compound & method & cell volume V [Å³] \\
\hline
ScNi6Ge6 (P6/mmm, Z = 4, diffraction) & experiment & 697.4 \\